Calculated properties

compound  symmetry  system  method  remark  result  measured
SnO2 (tin dioxide)  Pbcn  -  DFT-HSE06  -  volume 12 Å³/atom  SnO2 (P42/mnm): volume = 11.92 Å³/atom (diffraction)
HfSi3C4  Amm2  Amm2 order  AK13  -  calculated band gap 1.5 eV  -
Pb2ZrTiO6(110) [perovskite (100)]/LaOF(001) junction  -  -  r2SCAN+rVV10 with HSE06 band edges  -  barrier height for holes going from Pb2ZrTiO6 to LaOF 0.12 eV  -
ordered Mg0.75Hg0.25O  Pmn2_1  600 K  DFT-r2SCAN  -  median heat-carrier MFP 8.1 nm; median vg (heat carriers) 2.4 km/s; κ-weighted median phonon relaxation time 3.6 ps  -
TbEr(PO4)2  I-4m2  -  DFT-r2SCAN  -  closest P–O contact distance 1.54 angstrom; closest Er–O contact distance 2.29 angstrom; closest Tb–O contact distance 2.31 angstrom  -
Sc-Rh-Al compound Sc5RhAl4  P4/mmm  -  DFT-r2SCAN  -  Re εr at 633 nm wavelength -1.4; imaginary dielectric function ε2(633 nm) 28  -
Ba2FePtO6  Fm-3m  -0.8% biaxial strain in the (110) plane  MACE-MPA-0 (machine-learned potential)  -  volume 13 Å³/atom  -
SrHgF5 (strontium mercury fluoride)  C2/c  -  DFT-r2SCAN  -  net magnetic moment μ 0.0 Bohr magnetons per atom  -
Fe2Co3  I4/mmm  -  DFT-r2SCAN  -  L* value 75; CIELAB a* 3; CIE 1976 b* coordinate -2; chroma C* 4  -
Mg-Al-Sn compound Mg5Al2Sn  I4/mcm  -  DFT-r2SCAN  -  modulus of rigidity (G) 9.7 GPa; elastic modulus (E) 27.1 GPa; Poisson ratio 0.40; D_calc 2.78 g/cm^3; bulk modulus (K) 44.0 GPa; universal anisotropy index (5G_V/GR + KV/KR − 6) 1.0  -
Ca3Zn4Ge4  Immm  -  DFT-r2SCAN  -  imaginary part of the interband dielectric function at 3 eV 25; imaginary part of the interband dielectric function at 5 eV 5.8  -
SrPbSO6  P312  -  DFT-PBEsol  -  volume 13 Å³/atom  -
Mn2GaB2  Cmmm  -  DFT-r2SCAN  -  elastic modulus c11 363 GPa; elastic modulus c12 107 GPa; elastic modulus c13 66.1 GPa; elastic modulus c22 275 GPa; elastic modulus c23 91.2 GPa; elastic modulus c33 154 GPa  -
Ta-Mo compound Ta3Mo  Immm  -  DFT-r2SCAN  -  elastic modulus c44 93.0 GPa; elastic modulus c55 82.5 GPa; elastic modulus c66 44.3 GPa  -
stannite-type copper zinc silicon sulfide  -  point defect Si_Zn, defect formation energy minimized over growth conditions  r2SCAN with HSE06 band edges  -  ΔEf(q = +2) with the Fermi energy at the VBM 0.23 eV; ΔEf(q = +1) with the Fermi energy at the VBM 1.10 eV; ΔEf(q = 0) with the Fermi energy at the VBM 2.24 eV; ΔEf(q = -1) with the Fermi energy at the VBM 4.42 eV; ΔEf(q = -2) with the Fermi energy at the VBM 7.08 eV  -
BaLa8CoSi6O26  P1  -  r2SCAN+U  -  E_hull 9 meV per atom; D_calc 5.41 g/cm^3  -
Sr2Pt3Ge5 (strontium platinum germanide)  Ibam  -  DFT-r2SCAN  -  average Sr Bader charge 1.40 e; average Pt Bader charge -1.09 e; average Ge Bader charge 0.09 e  -
CrVO4-type iron phosphate  -  300 K  r2SCAN+U  -  single-grain lattice thermal conductivity κl (a axis, 100 nm grain) 7.5 W m⁻¹ K⁻¹; phonon thermal conductivity in the b direction inside one 100 nm grain 5.2 W m⁻¹ K⁻¹; intragranular κ_lat along the c axis (grain size 100 nm) 5.2 W m⁻¹ K⁻¹  -
Sc6AlGaN8 (scandium aluminum gallium nitride)  C2  -  DFT-r2SCAN  -  ⟨d⟩ from the Al site to its 6 NNs 2.148 angstrom  -
SrSnSe2F  P4/nmm  -  DFT-r2SCAN  -  dip position in the reflection spectrum 600 nm; dip reflectivity R_dip 14 %  -
Sc3Au  Pnma  -  DFT-r2SCAN  -  −ε′/ε″ (633 nm) 0.16; solar absorptance αs (opaque) 47 %; visible light transmittance of a 10 nm film 31 %; width of the hyperbolic frequency range 0.00 eV; mean ε2 over 800–2500 nm (interband only, no Drude term) 30  -
spinel Er2MgSe4  -  point defect V_Se  DD-RSH-CAM  further charges may be stable; 4f levels left out  charge-state transition level (2+/0) referenced to the VBM 2.37 eV; charge-state transition level (2+/0) under the CBM 0.26 eV  -
Ba3MnAmS6 (barium manganese americium sulfide)  R-3c  -  r2SCAN+rVV10  -  DOS at the Fermi level (SOC included) 0.63 per eV per atom  -
Hf-Ti compound Hf2Ti  P-6m2  -  DFT-r2SCAN  -  formation energy 0.0 eV/atom  -